Calculated properties

compound & symmetry & case & method & remark & result & experiment \\
\hline
Cu2 Mo3 O12 Yb1 & P2$_{1}$/m, monoclinic & - & r2SCAN+U & - & free-carrier plasma energy without interband screening 0.26 eV; minimum unscreened ħω_p over polarizations 0.15 eV; lowest plasmon energy 11.73 eV; solar absorptivity of the opaque material 84 %; T$_{lum}$ (film thickness 10 nm) 87 %; spectral width of the hyperbolic regime 0.00 eV & - \\
Ni2Cu & P-3m1 & +1.5% biaxial strain in the (0001) plane, other dimensions held & PBEsol & doubtful & strain energy E$_{s}$ 7.152 meV per atom & - \\
Lu1 O4 W1 & Cmmm, orthorhombic & - & r2SCAN+U & - & net magnetic moment μ 0.0 μ_B/atom & - \\
CaFeOSe & Cmc21 & - & r²SCAN & - & maximum spin moment within an atomic sphere 3.03 μ_B; avg. spin splitting (VBM − 1 eV to VBM) 0.008 eV; avg. spin splitting (CBM to CBM + 1 eV) 0.020 eV; E(best non-AM order) − E(best AM order) 1.4 meV per magnetic atom & ordered moment 3.52 μB (for Fe, 5 K, powder neutron diffraction) \\